Simulation summary

DFT (r2SCAN) predicts that FeIr2 (Immm) has a volume of 13.6 Å3/atom.

hybrid DFT (HSE06) predicts that InAl6P7 (R3m) (+2% uniaxial strain along [11-20]) has a volume of 21.4 Å3/atom.

DFT (r2SCAN) gives LaAgMgSe3 (Pnma) a volume of 23.6 Å3/atom.

SevenNet-0+D3(BJ) (machine-learned potential) predicts that CdHOBr (P63mc) (+3% biaxial strain in the (0001) plane) has a volume of 16.7 Å3/atom.

GFN1-xTB (tight binding) gives B7P2As3Sb2 (R3m) (+2.4% biaxial strain in the (11-20) plane) a volume of 14.2 Å3/atom.

DFT (r2SCAN) gives Rb2NaPbF6 (I4/m) a volume of 17.7 Å3/atom.

CHGNet 0.3.0 (machine-learned potential) gives LiGaSeS (I212121) (+0.75% biaxial strain in the (001) plane) a volume of 22.4 Å3/atom.

r2SCAN+rVV10 predicts that Cs2PbGeCl6 (Fm-3m) has a volume of 32.0 Å3/atom.

DFT (r2SCAN) predicts that Cu3Au-type Pt3In has a volume of 16.2 Å3/atom. Experiment gives it a volume of 15.86 Å³/atom (diffraction).

DFT (r2SCAN) predicts that CoNi7 (P-6m2) has a volume of 10.6 Å3/atom.

DFT (r2SCAN) predicts that La2HfO5 (Cmcm) has a volume of 17.6 Å3/atom.

DFT (PBEsol) predicts that MgCd2Zn3Te6 (Cm) has a volume of 30.8 Å3/atom.

DFT (r2SCAN) gives Rb2HOCl (P21/m) a volume of 24.2 Å3/atom.

DFT (r2SCAN) gives Sr3Mg2Cu2P4 (P-3m1) a volume of 21.8 Å3/atom.

DFT (r2SCAN) gives BaPdCuSn2 (P4/nmm) a volume of 24.0 Å3/atom.

DFT (PBEsol) gives LaSnO (P4/nmm) a volume of 22.6 Å3/atom.